Calculated properties

ZnAsS3 (C2/m), +1.5% biaxial strain in the (001) plane by LDA (remark: without LO-TO splitting) => highest-frequency Γ mode without LO–TO splitting 400 cm⁻¹
In<sub>6</sub>Sn (No. 148) by HISS (remark: doubtful) => density of states within about 0.4 eV of the Fermi energy 0.455 states/eV per atom
B<sub>4</sub>Nb<sub>3</sub> (011) surface (No. 71), top layer half a plane of Nb, then B and, on the other side, top layer half a plane of Nb, then Nb and Nb by r2SCAN => average surface formation energy 3.75 J/m², mean direction-averaged surface stress (tensile positive) 2.8 N/m
B2 PdSc by SCAN => volume per atom 17.6 A^3/atom; vs experiment: volume = 17.69 Å³/atom (diffraction)
ordered Mg<sub>2</sub>IrSn<sub>0.5</sub>Si<sub>0.5</sub> (No. 187) by r2SCAN => rigidity modulus 57.0 GPa, Young's modulus of elasticity 146 GPa, ν 0.28, ρ<sub>calc</sub> 7.25 g/cc, bulk modulus B 104 GPa, elastic anisotropy (universal index) 0.31
YPt4In6 (I-42m) by r2SCAN => resistivity × MFP, worst axis 46.1 ×10⁻¹⁶ Ω m²
BaGaBi3 (Pmn21) by r2SCAN+rVV10 => Ba 5d contribution to N(E<sub>F</sub>) in states per eV per Ba atom 0.42, Ga 4s contribution to N(E<sub>F</sub>) in states per eV per Ga atom 0.13, Ga 4p contribution to N(E<sub>F</sub>) in states per eV per Ga atom 0.22, Bi 6s contribution to N(E<sub>F</sub>) in states per eV per Bi atom 0.042, Bi 6p contribution to N(E<sub>F</sub>) in states per eV per Bi atom 0.52
AlGa<sub>6</sub>Y<sub>2</sub> (No. 164) by r2SCAN => unscreened plasma energy of the conduction electrons 4.79 eV, smallest principal Drude plasma energy ħω_p 4.00 eV, lowest plasmon energy 14.28 eV, negative of the ratio of the real to the imaginary part of the permittivity at 633 nm 0.15, α<sub>s</sub> (opaque sample) 33 %, visible light transmittance of a 10 nm film 14 %
AgIn3As2S2 (P-4m2), holes by r2SCAN + spin-orbit coupling (remark: The undoped crystal's own electrons and holes change the coefficient by 10 μV/K or more up to 10¹⁸ per cm³ at 300 K, up to 10¹⁹ at 600 K and up to 10²⁰ at 900 K, and the second set's often at heavier doping and lower temperature too. Those values, of which some even have their sign reversed, hang on the gap, and on giving electrons and holes the same relaxation time. r2SCAN usually makes a gap too narrow) => Seebeck coefficient α for a doping density of 1e+18/cm³ at 300 K 480 μV/K, Seebeck coefficient α for a doping density of 1e+19/cm³ at 300 K 327 μV/K, Seebeck coefficient α for a doping density of 1e+20/cm³ at 300 K 158 μV/K, Seebeck coefficient α for a doping density of 1e+21/cm³ at 300 K 52 μV/K
NiAl(110) on top of Ta<sub>2</sub>C(0001) by r2SCAN+rVV10 => separation work 4.43 J/m², work of adhesion W<sub>ad</sub> (at most 2γ_metal) 4.00 J/m², wetting angle 0 deg, interfacial spacing d 2.15 Å
Cu<sub>2</sub>InSn<sub>4</sub> (No. 166) by BEEF-vdW => density of states within about 0.2 eV of the Fermi energy 0.394 states/eV per atom
C<sub>16</sub>H<sub>12</sub>Cl<sub>2</sub>HgN<sub>4</sub>O<sub>2</sub> (No. 2) by r2SCAN+rVV10 => electric field gradient V<sub>zz</sub> at O -13.0 ×10²¹ V/m², EFG asymmetry parameter η at the O site 0.60, magnitude of C<sub>Q</sub>(O) 8.07 MHz, highest zero-field quadrupole resonance frequency of the O nuclei 2.28 MHz, electric field gradient V<sub>zz</sub> at Cl 18.9 ×10²¹ V/m², EFG asymmetry parameter η at the Cl site 0.27
TlMnTiTe3 (P21/m) by r2SCAN+rVV10 => electron effective mass along a 0.44 m_e, electron effective mass perpendicular to the ab plane 11 m_e, electron effective mass along the b axis 12 m_e
Cl<sub>6</sub>CsMgRh (No. 149) by G0W0+BSE => photon energy of the first optically allowed exciton resonance 4.240 eV
GeNiO<sub>6</sub>Pt (No. 163) by r2SCAN+U => average second-order on-site IFC of Ni atoms 152 N/m, average second-order on-site IFC of Pt atoms 742 N/m, average second-order on-site IFC of Ge atoms 311 N/m, average second-order on-site IFC of O atoms 238 N/m
B<sub>2</sub>GdRh<sub>3</sub> (No. 191) by r2SCAN => hyperbolic bandwidth 0.00 eV, interband ε<sub>2</sub> averaged over 800–2500 nm 28
Zr5Si (R32) by vdW-DF2 => density of states within about 0.2 eV of the Fermi energy 1.023 states/eV per atom
AlMnTi (No. 38) by r2SCAN + spin-orbit coupling => spin magnetization μ₀M 0.16 T
SbZn<sub>7</sub> (No. 187) by PBEsol => volume per atom 16.6 A^3/atom
Ir<sub>4</sub>Ru (No. 166) by SevenNet-l3i5 (machine-learned potential) => lowest zone-center optical phonon frequency (negative if imaginary) 57.64 cm⁻¹
P3221 SiO2(10-10) on P4/mmm Ca3BN3(110) by r2SCAN+rVV10 => d<sub>min</sub> (film–substrate) 1.51 Å
BaCuO<sub>2</sub> (No. 141) by r2SCAN+U => heat of formation -1.91 eV atom⁻¹
AlCoFe<sub>2</sub> (No. 71) by r2SCAN => relative change in magnetic moment per unit volumetric strain, (dM/M)/(dV/V) 0.75, bulk modulus B 156 GPa
Al5N2P3 (R3m) by r2SCAN (remark: without LO-TO splitting) => highest-frequency Γ mode without LO–TO splitting 732 cm⁻¹